Computed values

Crystal; Space group; Case; Method; Remark; Result; lab value
Sr2RhP (strontium rhodium phosphide); R3m, No. 160; -; r2SCAN+rVV10; -; worst-axis resistivity scaling figure of merit ρ0 × λ 386 ×10⁻¹⁶ Ω m²; -
RbTe3O6F; R-3, No. 148; -; r²SCAN; -; "number of electrons in occupied 2p states per O atom 5.0; band center ε_2p − E_VBM of occupied O states -2.80 eV; number of electrons in occupied 2p states per F atom 5.7; band center ε_2p − E_VBM of occupied F states -3.56 eV"; -
TaPd8; I4/mmm; (301) surface; r²SCAN; -; WF 4.93 eV; -
intermetallic Ta3WCo2; Fmm2, No. 42; -; HSE06; -; softest optical mode frequency at q = 0 (negative if unstable) 83.43 cm-1; -
intermetallic Nb3Au2; I4/mmm, No. 139; -1% isotropic strain within the (001) plane; PET-OMAD-S (machine-learned potential); -; "E_strain 2.928 meV per atom; avg. in-plane stress (+ = tension) -2.742 GPa"; -
intermetallic TiCuAu; I4mm, No. 107; -; WC; -; "DOS within ~0.2 eV of EF 0.624 states/eV per atom; Fermi-surface average of vF 1.946 10⁵ m/s; spin polarisation near the Fermi level 14.05 %; largest atomic spin magnetic moment 0.224 μB"; -
C5H7N3OS2; P-1, No. 2; -; r2SCAN+rVV10; -; V/N 10.2 Å³ per atom; volume = 10.95 Å³/atom (293 K, diffraction)
HgZn(SeCN)4; I-4, No. 82; -; r2SCAN shifted to the HSE06 gap; -; "n(0) 2.01; electronic dielectric constant 4.05; refractive index at 589 nm 2.11; Δn (long-wavelength limit) 0.121; double refraction for 589 nm light 0.157; V-number 13"; -
Sr2Cu(PO4)2; C2/m, No. 12; -; HSE06; -; computed bandgap 4.20 eV; -
intermetallic Y2Rh2Au(100) surface; P4/mbm, No. 127; 7.1 Å thick film; r²SCAN; -; WF 3.15 eV; -
Zr4IrPdP2; Pm; -; PBEsol; -; computed bandgap 0.00 eV; -
CsInZr6F26; P3m1; -; a learned potential, harmonic, on a structure that the potential relaxed and DFT didn't; -; "MLIP-predicted lowest ω_opt(Γ) (< 0 if imaginary) 39 cm-1; MLIP highest zone-center phonon frequency without the non-analytical correction 642 cm-1; lowest cell-doubling zone-boundary phonon frequency (MLIP, imaginary modes shown as negative) 18 cm-1; wavenumber of the largest imaginary mode from a machine-learned force field (written as negative, 0 if absent) 0 cm-1; maximum phonon frequency (machine-learning potential) 676 cm-1; mean phonon frequency ⟨ω⟩ (MLIP) 293 cm-1"; -
Sc3GaN4 (scandium gallium nitride); C2/c, No. 15; -; r²SCAN; -; harmonic mean of the directional hole effective masses 0.502 mₑ; -
chalcopyrite silver indium diselenide; -; -3% strain applied along the [110] axis; PET-OMAD-S (machine-learned potential); without LO-TO splitting; maximum zone-center phonon frequency (no LO-TO splitting) 204 cm-1; unstrained AgInSe2 (I-42d): highest zone-centre phonon = 219 cm⁻¹ (single crystal, polarised far-infrared reflectivity at room temperature)
W5B21; P63/m; -; revPBE+D3; -; "G_iso 260 GPa; effective isotropic Young modulus Y 605 GPa; Poisson's ratio (polycrystalline average) 0.162"; -
intermetallic Sc3NbNi8; R3m, No. 160; -; r²SCAN; -; "mean Bader atomic volume of scandium 10.5 Å3; mean Bader atomic volume of niobium 15.3 Å3; mean Bader atomic volume of nickel 14.0 Å3"; -
Sc2Te3 (scandium sesquitelluride); R-3, No. 148; electrons as charge carriers; HSE06 + SOC; -; "peak relaxation-time-normalized power factor at 300 K 26 ×10¹⁰ W/(m K² s); peak relaxation-time-normalized power factor at 600 K 37 ×10¹⁰ W/(m K² s); peak relaxation-time-normalized power factor at 900 K 43 ×10¹⁰ W/(m K² s)"; -
Li7BiS2; I41md; -; r2SCAN+rVV10; -; magnetic moment 0.00 μB per atom; -
BaAu2Al; P63/mmc; -; r²SCAN; -; "absolute value of eQV_zz/h at the aluminum nucleus 10.1 MHz; highest ν_NQR(Al) 3.04 MHz"; -
intermetallic La2NiRhZn4; Amm2, No. 38; -; r²SCAN; -; "electric field gradient Vzz at Ni 8.51 ×10²¹ V/m²; electric field gradient asymmetry η at the nickel nucleus 0.20; absolute value of eQV_zz/h at the nickel nucleus 33.3 MHz; highest ν_NQR(Ni) 16.8 MHz; electric field gradient Vzz at Rh 16.2 ×10²¹ V/m²; electric field gradient asymmetry η at the rhodium nucleus 0.57"; -
K2Al2Se3Te; C2, No. 5; cell parameters taken from Ag2Al2Se3Te; r²SCAN; -; "average nearest-neighbour interatomic distance 2.501 Å; average K-site bond length (4 nearest neighbors) 3.075 Å"; -
Bi2In4S9 (bismuth indium sulfide); P-3c1, No. 165; S on the In site, crystallographic site 4d, x/a = 1/3, y/b = 2/3, z/c = 0.02; r2SCAN with HSE06 band edges; further charges may be stable; "E(+/−) - E_VBM 0.81 eV; E_CBM - E(+/−) 1.14 eV"; -
V2NiGe; P21/m; -; r²SCAN; -; "shortest Ni–Ge distance 2.49 Å; shortest V–Ni distance 2.52 Å; shortest V–Ge distance 2.53 Å"; -
W2TiO6 (tungsten titanium oxide); P-6m2, No. 187; -; r2SCAN+rVV10; -; V/N 11.6 Å³ per atom; -